Simulation summary

| compound | theory | result | expt. |
|---|---|---|---|
| 3R-CrCuO$_{2}$ | r2SCAN+U | formation energy per atom -1.75 eV per atom | formation enthalpy = -670.8 kJ/mol (delafossite 3R, powder, 298 K, third-law analysis of literature emf data with measured heat capacity) |
| (211) B2 CdSc surface | DFT (r2SCAN) | specific surface energy 1.33 J m-2 | - |